## β-MoO3
r²SCAN results
phonon cut-off frequency ν_max: 1031 cm^-1
average phonon wavenumber: 407 cm^-1
Debye temperature from the mean lattice vibrational frequency: 781 K
largest phonon band gap: 23 cm^-1
ZPVE: 75.7 meV/atom
heat capacity per unit mass at constant volume and 298 K: 0.501 kJ/(kg K)
experimental value: MoO3 (Pnma): Debye temperature = 340 K (calorimetric, specific heat)

## Ni2ZrSb (P63/mmc, No. 194)
r²SCAN results
phonon cut-off frequency ν_max: 239 cm^-1
average phonon wavenumber: 156 cm^-1
Debye temperature from the mean lattice vibrational frequency: 299 K
largest phonon band gap: 16 cm^-1
ZPVE: 29.0 meV/atom
heat capacity per unit mass at constant volume and 298 K: 0.287 kJ/(kg K)

## Sr2(O2)F2 (C2/m)
r²SCAN results
phonon cut-off frequency ν_max: 903 cm^-1
average phonon wavenumber: 251 cm^-1
Debye temperature from the mean lattice vibrational frequency: 482 K
largest phonon band gap: 481 cm^-1
ZPVE: 46.7 meV/atom
heat capacity per unit mass at constant volume and 298 K: 0.532 kJ/(kg K)

## CeRhAs (Pnma, No. 62)
r²SCAN results
remark: may be too low, without LO-TO splitting
phonon cut-off frequency ν_max: 256 cm^-1

## MgCdSe2 (P3m1, No. 156)
r²SCAN+rVV10 results
phonon cut-off frequency ν_max: 317 cm^-1
ω_LO,max at Γ: 317 cm^-1
average phonon wavenumber: 157 cm^-1
Debye temperature from the mean lattice vibrational frequency: 301 K
largest phonon band gap: 66 cm^-1
ZPVE: 29.2 meV/atom

## Ca8N4Se (F-43m)
r²SCAN results
phonon cut-off frequency ν_max: 482 cm^-1
average phonon wavenumber: 236 cm^-1
Debye temperature from the mean lattice vibrational frequency: 452 K
largest phonon band gap: 15 cm^-1
ZPVE: 43.8 meV/atom
heat capacity per unit mass at constant volume and 298 K: 0.629 kJ/(kg K)

## MgSnBi2 (I-42d, No. 122)
r²SCAN+rVV10 results
remark: may be too low, without LO-TO splitting
phonon cut-off frequency ν_max: 241 cm^-1

## La2Ni2Zn (Immm)
r²SCAN results
phonon cut-off frequency ν_max: 179 cm^-1
average phonon wavenumber: 103 cm^-1
Debye temperature from the mean lattice vibrational frequency: 197 K
largest phonon band gap: 17 cm^-1
ZPVE: 19.1 meV/atom
heat capacity per unit mass at constant volume and 298 K: 0.265 kJ/(kg K)

## Sr3Al2P4 (Pnnm)
r²SCAN+rVV10 results
phonon cut-off frequency ν_max: 442 cm^-1
ω_LO,max at Γ: 442 cm^-1
average phonon wavenumber: 214 cm^-1
Debye temperature from the mean lattice vibrational frequency: 411 K
largest phonon band gap: 0 cm^-1
ZPVE: 39.8 meV/atom

## ω-Zr (P6/mmm, No. 191)
r²SCAN results
phonon cut-off frequency ν_max: 210 cm^-1
average phonon wavenumber: 133 cm^-1
Debye temperature from the mean lattice vibrational frequency: 256 K
largest phonon band gap: 0 cm^-1
ZPVE: 24.8 meV/atom
heat capacity per unit mass at constant volume and 298 K: 0.263 kJ/(kg K)
experimental value: Debye temperature = 306.1 K (polycrystal, from elastic constants, from ultrasonic speeds at about 7-11 GPa)

## Al2S3 (Cc, No. 9)
r²SCAN results
phonon cut-off frequency ν_max: 555 cm^-1
ω_LO,max at Γ: 555 cm^-1
average phonon wavenumber: 287 cm^-1
Debye temperature from the mean lattice vibrational frequency: 550 K
largest phonon band gap: 35 cm^-1
ZPVE: 53.3 meV/atom

## CaAlGeF (P4/nmm)
r²SCAN results
remark: may be too low, without LO-TO splitting
phonon cut-off frequency ν_max: 395 cm^-1

## LaPtGe (I41md, No. 109)
r²SCAN results
phonon cut-off frequency ν_max: 231 cm^-1
average phonon wavenumber: 113 cm^-1
Debye temperature from the mean lattice vibrational frequency: 216 K
largest phonon band gap: 74 cm^-1
ZPVE: 21.0 meV/atom
heat capacity per unit mass at constant volume and 298 K: 0.178 kJ/(kg K)

## Cs4PbCl6 (R-3c, No. 167)
r²SCAN+rVV10 results
phonon cut-off frequency ν_max: 201 cm^-1
average phonon wavenumber: 91 cm^-1
Debye temperature from the mean lattice vibrational frequency: 175 K
largest phonon band gap: 10 cm^-1
ZPVE: 17.0 meV/atom
heat capacity per unit mass at constant volume and 298 K: 0.283 kJ/(kg K)

## Na2CaP2O7 (P-1)
r²SCAN results
phonon cut-off frequency ν_max: 1206 cm^-1
ω_LO,max at Γ: 1206 cm^-1
average phonon wavenumber: 446 cm^-1
Debye temperature from the mean lattice vibrational frequency: 856 K
largest phonon band gap: 131 cm^-1
ZPVE: 83.0 meV/atom

## EuCuSF (P4/nmm, No. 129)
r²SCAN results
phonon cut-off frequency ν_max: 385 cm^-1
ω_LO,max at Γ: 385 cm^-1
average phonon wavenumber: 170 cm^-1
Debye temperature from the mean lattice vibrational frequency: 327 K
largest phonon band gap: 15 cm^-1
ZPVE: 31.7 meV/atom